First-principles data

jadeite-type NaAlGe2O6 (space group C2/c) by G0W0 with the Bethe-Salpeter equation (from r²SCAN) → lowest direct exciton energy (G0W0+BSE) 6.31 eV, theoretical electron–hole binding energy counted in the optical gap E_opt 0.59 eV
tetragonal ZrCl4 (space group I4/mmm) by r²SCAN+rVV10 → magnetization M 0.00 μB/atom
hexagonal RbTiCl3 (space group P63/mmc) by r²SCAN → theoretical Eg (direct) 0.88 eV
tetragonal LaY2MnO (space group P4/mmm) by r²SCAN → maximum local magnetic moment 4.37 μ_B, Js 0.00 T, magnitude of the spin polarisation P at the Fermi energy 0.0 %, energetic preference for ferromagnetism over the lowest-lying alternative ordering -6 meV per magnetic atom
EuNbN2 (space group Fd-3m) by r²SCAN → magnetization M 1.66 μB/atom
cryolite-type Na3FeF6 by r²SCAN → ΔHf -2.89 eV per atom
tetragonal MgAl (space group P4/mmm) by r²SCAN → width of the spectral range with hyperbolic behavior 0.00 eV, metric chroma (C*) 1, CIELAB lightness 94, a* -1, yellowness (b*) -1, minimum plasma energy over polarizations 8.91 eV
tetragonal LaNi2Ge2 (space group I4/mmm), no spin by r²SCAN → ρ_calc 7.69 g/cc, cohesive energy 4.90 eV per atom, density of states at the Fermi level 0.796 per eV per atom
hexagonal LaGa2 (space group P6/mmm) by PET-OMat-S (machine-learned potential) → volume per atom 24.1 A^3/atom; vs experiment: volume 23.71 Å³/atom (diffraction)
trigonal ZrTaS3 (space group P-31m) by GGA-PBE → maximum local magnetic moment 0.24 μ_B, Js 0.00 T, magnitude of the spin polarisation P at the Fermi energy 0.0 %, energetic preference for ferromagnetism over the lowest-lying alternative ordering 0.0 meV per magnetic atom
tetragonal Hf3TiN4 (space group P4/mmm) by PET-OMAD-S (machine-learned potential) → volume per atom 10.9 A^3/atom
monoclinic K4LiInSn3 (space group Cc) by GGA-PBE → magnetization M 0.00 μB/atom
monoclinic ZrSnS4 (space group P2/m), two-dimensional (2D) nanosheet, 2 layers by optB88-vdW → energy of cleavage 0.42 J/m2
cubic CaMg3O4 (space group Pm-3m) by GGA-PBE → volume per atom 10.9 A^3/atom
orthorhombic Li3Ca4OsN4 (space group Cmmm) by GGA-PBEsol → magnetization M 0.03 μB/atom
rhombohedral NaNbTeO6 (space group R3) by r²SCAN → theoretical E_gap 2.63 eV